| Crystal | Space group | expt. | Theory | Result |
|---|---|---|---|---|
| Ca2NiFeN2 | Pmmm | - | r2SCAN | volume 15.1 Å³ per atom |
| GeF2 | P2_12_12_1 | - | r²SCAN+rVV10 shifted to the HSE06 gap | refractive index at long wavelengths 1.74; electronic permittivity 3.04; refractive index at 589 nm 1.78; birefringence at long wavelengths 0.056; birefringence at 589 nm 0.066; Abbe number 29 |
| NaAgNb4Br4F24 | P-1 | - | rev-vdW-DF2 | net magnetic moment 0.00 μB per atom |
| Ca3ScZn4 | P4/mmm | - | r2SCAN | volume 22.6 Å³ per atom |
| O3-NaScO2 | - | volume = 11.77 Å³/atom (diffraction) | r²SCAN+rVV10 | volume 11.6 Å³ per atom |
| C7H16F3NO3S | P-1 | - | r²SCAN+rVV10 | mean Bader basin volume (C) 8.1 Å³; mean Bader basin volume (H) 6.3 Å³; mean Bader basin volume (O) 18.4 Å³; mean Bader basin volume (N) 10.0 Å³; mean Bader basin volume (S) 4.8 Å³; mean Bader basin volume (F) 15.4 Å³ |
| CoSb2F12 | P-1 | - | r²SCAN+U+rVV10 | hole mass (along a) 20 m_e |
| Ca2Pd4Sb3As | P-4m2 | - | r2SCAN | electrons per atom (filled shells, As 4s) 1.8; band centre from the Fermi level (filled shells, As 4s) -10.90 eV; electrons per atom (filled shells, As 4p) 3.7; band centre from the Fermi level (filled shells, As 4p) -3.58 eV |